Simulation summary

| crystal | space group | system | functional | result | experimental value |
|---|---|---|---|---|---|
| Tl3SbSe3 | R3m | - | r2SCAN+rVV10 | density 7.58 g/cm³; energy above competing phases 58 meV/atom; cohesive energy 2.93 eV/atom | - |
| GaAlPSb | Pmm2 | - | PBE+D3(BJ) | hole mass (harmonic mean over directions) 0.162 m_e | - |
| ScLuAl2O6 | P-3m1 | - | GGA-PBE | volume 10.9 Å³/atom | - |
| HfTiSe2Te2 | - | sheet, +0.5% uniaxial strain along a shortest lattice vector | SevenNet-l3i5 (machine-learned potential) | energy relative to the unstrained cell 0.127 meV/atom; uniaxial stress, positive in tension 0.193 N/m | - |
| CsScSn | P6_3/mmc | - | r²SCAN | volume 45.1 Å³/atom | - |
| Pt2Si | I4/mmm | - | LDA | volume 15.0 Å³/atom | volume 15.49 Å³/atom (diffraction) |
| 2H-WSe2 | - | - | HSE | calculated band gap 1.53 eV | band gap 1.2 eV (indirect) |
| Ta2BAs | P6_3/mmc | - | r2SCAN+rVV10 | density 12.73 g/cm³; energy above competing phases 3 meV/atom; cohesive energy 7.29 eV/atom; states at Fermi level 0.20 per eV per atom | - |
| CuHS | P2/c | - | r2SCAN, of the electrons alone | birefringence 0.225; refractive index 2.354 | - |
| Li2AgSn | F-43m | - | LDA | density of states within about 0.2 eV of the Fermi level 0.251 states/eV per atom; mean Fermi velocity 10.44 10⁵ m/s | - |
| Hg(NH2)Br | Pmma | - | r2SCAN+D4 | energy of formation -0.35 eV/atom | - |
| zincblende SnGe | - | +1.6% biaxial (001) strain at constant perpendicular cell length | GGA-PBEsol | density of states within about 0.2 eV of the Fermi level 0.060 states/eV per atom; energy relative to the unstrained cell 4.584 meV/atom; mean in-plane stress, positive in tension 1.640 GPa | - |